Simulation summary

PdRb2Te2 in Immm by HSE06 => theoretical band gap 1.11 eV
Cu4OF6 in P4_2/nmc by r2SCAN+U => theoretical band gap 2.64 eV
AlMnLa3S7 in P6_3 by HSE06 => theoretical band gap 3.00 eV
Rb2Li2TiSe4 in P42/mcm by HSE06 => theoretical band gap 2.70 eV
half-Heusler IrTiSb in F-43m, +2.4% [110] uniaxial strain by HSE06 => theoretical band gap 1.63 eV; vs lab value: unstrained IrTiSb (F-43m): optical gap 2.4 eV (diffuse reflectance)
Sc6CoIr5 in Cmmm by r²SCAN => theoretical band gap 0.00 eV
AuBaSbTe3 in P2_1/m by HSE06 => theoretical band gap 0.70 eV
Cs3As4OCl6F7 in P1 by HSE06 => theoretical band gap 5.09 eV
BeGdCsS3 in Cmcm by HSE06 => theoretical band gap 3.51 eV
Hg3BeS4 in P-43m by WC => theoretical band gap 0.31 eV
CsGeI3 in R3m by HSE06 => theoretical band gap 1.47 eV; vs lab value: band gap 1.6 eV
Al4PAs3 in I-42m by HSE06 => theoretical band gap 2.03 eV
TaTmEu2O6 in C2/m by HSE06 (remark: 4f levels left out) => theoretical band gap 1.95 eV
RuMnP in P-62m by r²SCAN => theoretical band gap 0.00 eV
KrF3 in P2_1/c by HISS+SOC => theoretical band gap 5.15 eV
Nb3Ti13 in Amm2 by r²SCAN => theoretical band gap 0.00 eV
Mo4Ti2Nb3 in P-3m1, cell parameters taken from Nb3W2Mo4 by HSE06 => theoretical band gap 0.00 eV
NiRb2Br5 in I4mm by HSE06 => theoretical band gap 1.05 eV
alpha-oxygen in C2/m by HSE06+D3 => theoretical band gap 4.30 eV
TaThN3 in Pnma by B3LYP => theoretical band gap 3.69 eV
Hf5MoCo4 in P4/mmm, +3% shear strain between [100] and [001] by r²SCAN => theoretical band gap 0.00 eV
Na2AuCl in Fm-3m by EV93 => theoretical band gap 2.02 eV
ZrSeTe in C2/m, +1.6% [010] uniaxial strain by LDA => theoretical band gap 0.00 eV
In5P3Sb2 in I-4m2 by HSE06 => theoretical band gap 0.52 eV
La4Se3SCl4 in Pm, biaxial ε∥ = +1.2%, (001) plane by optB88-vdW => theoretical band gap 1.45 eV
garnet-type Sc2Li3Na3F12 by HSE06 => theoretical band gap 9.41 eV
Sc6CO3N2 in C2/m by HSE06 => theoretical band gap 0.00 eV
In5N4Sb in R3m by GAM => theoretical band gap 0.00 eV
CdLiPTe4 in I-4 by optB88-vdW => theoretical band gap 0.46 eV
Ga5AsSb4 in I-4m2 by r²SCAN => theoretical band gap 0.33 eV; vs lab value: GaAs0.2Sb0.8 (alloy, F-43m): band gap 0.68 eV (polycrystal, 300 K, optical)
CoBa4S5 in Pmc2_1 by r²SCAN => theoretical band gap 1.42 eV
Tl4K2O7 in P-31m by r²SCAN => theoretical band gap 0.42 eV